formula & symmetry & case & functional & remark & result & experimental value \\
\hline
Pna21 BeSiN2(100) on I41/a NbO2(100) & - & - & r2SCAN+rVV10 with HSE06 band edges & - & valence-band offset (BeSiN$_2$ minus NbO$_2$) -1.71 eV; conduction-band offset (BeSiN$_2$ minus NbO$_2$) 3.28 eV & - \\
BaVSSe$_2$ & Amm2, no. 38 & ferromagnetic & r2SCAN & - & average volume per atom 24.5 Å^3/atom & - \\
Lu$_2$Cu$_2$O$_5$ & Pna2$_1$, no. 33 & - & r2SCAN & - & root-mean-square displacement of Lu along one axis at 298 K 0.069 Å; root-mean-square displacement of Cu along one axis at 298 K 0.079 Å; root-mean-square displacement of O along one axis at 298 K 0.078 Å & - \\
C$_{14}$H$_{14}$N$_4$ & P$\bar{1}$, no. 2 & - & HSE06 & - & computed E$_g$^dir 4.38 eV; bandgap calculated with spin–orbit coupling (SOC) 4.31 eV & - \\
aluminium nitride & - & nitrogen–boron complex (N$_{\mathrm{i}}$–B$_{\mathrm{Al}}$) & HSE06 & the host may rearrange around B_Al–N_i(-3); B_Al–N_i(-3) may not be converged & total magnetic moment in charge state -3 0 μB & - \\
Co2Zr2TaN5 & P21/m & - & r2SCAN & - & mass per unit volume 8.37 g/cc; formation energy with respect to competing phases 80 meV per atom; cohesive energy (E$_{coh}$) 6.38 eV per atom; N(E$_F$) 0.22 per eV per atom & - \\
V2Pd9Ga & P4/mmm & - & r2SCAN & - & worst-axis ρ$_{0λ}$ 47.2 ×10⁻¹⁶ Ω m² & - \\
Sb2O2(CO3) & Cm & - & r2SCAN+rVV10 & - & O 2p PDOS per atom integrated over occupied states 4.9; VBM-referenced center of mass of the occupied O 2p partial DOS -3.42 eV & - \\
Mg8PdGa2 & C2/m & - & r2SCAN & - & average volume per atom 19.7 Å^3/atom & - \\
Y2C electride & R-3m & - & PBEsol & - & unit-cell parameter a 3.566 Å; c 18.215 Å & a = 3.625, c = 17.964 Å (diffraction) \\
(010) SnZnO$_2$ surface & Pm, no. 6 & film 15.3 angstroms in thickness & PBEsol & - & VBM depth below vacuum 4.32 eV & - \\
NbPS & Immm & - & r2SCAN with the coupling to phonons & - & electronic specific heat coefficient γ calculated with r2SCAN 4.82 mJ/(mol K²) & - \\
Hf2NbGa & P4/mmm & - & r2SCAN & - & position of the reflectivity dip 560 nm; reflectance at the local minimum of the reflection spectrum 47 % & - \\
NaTiI$_4$ & P2/m, no. 10 & - & HSE06 & - & max. abs. magnetic moment per Ti atom (within atomic spheres) 0.95 μB & - \\
YAuZnAl$_2$ & I4mm, no. 107 & - & HSE12s & - & computed E$_g$ 0.00 eV & - \\
Y$_4$GaTe$_3$ & Cmmm, no. 65 & - & r2SCAN+rVV10 & - & ε$_1$ at 633 nm 2.2; Im(ε) at 633 nm 7.4 & - \\
Rb$_2$U$_2$PuTe$_6$ & C2/m, no. 12 & - & r2SCAN+rVV10 & - & computed E$_g$^dir 0.14 eV; bandgap calculated with spin–orbit coupling (SOC) 0.10 eV & - \\
FePdGa$_2$ & P4/mmm, no. 123 & - & r2SCAN & - & average net Bader charge per Fe atom -0.07 e; average net Bader charge per Pd atom -0.54 e; average net Bader charge per Ga atom 0.31 e & - \\
LaSnSb$_2$ & P4/mmm, no. 123 & - & r2SCAN+rVV10 & - & worst-axis ρ$_{0λ}$ 13.2 ×10⁻¹⁶ Ω m² & - \\
(11$\bar{2}$0) magnesium carbodiimide surface & P6$_3$/mmc, no. 194 & film 8.1 angstroms in thickness & WC & - & surface electron affinity χ 1.81 eV & - \\
CaHf$_2$(CN$_2$)$_2$N$_2$ & R$\bar{3}$m, no. 166 & - & HSE06 & - & computed E$_g$ 3.76 eV & - \\
Sr$_2$YAgTe$_4$ & P2/m, no. 10 & - & r2SCAN & - & formation energy from the elements -1.50 eV per atom & - \\
BaBePH & P3m1, no. 156 & - & HSE06 & - & unit-cell parameter a 4.006 Å; c 4.944 Å; mass per unit volume 4.310 g/cc; average nearest-neighbor distance ⟨d$_{NN}$⟩ 1.921 Å; minimum interatomic distance 1.451 Å & - \\
A-site-ordered perovskite GdCu$_3$Mn$_4$O$_{12}$ & - & - & r2SCAN+U & - & bulk modulus K 218 GPa & - \\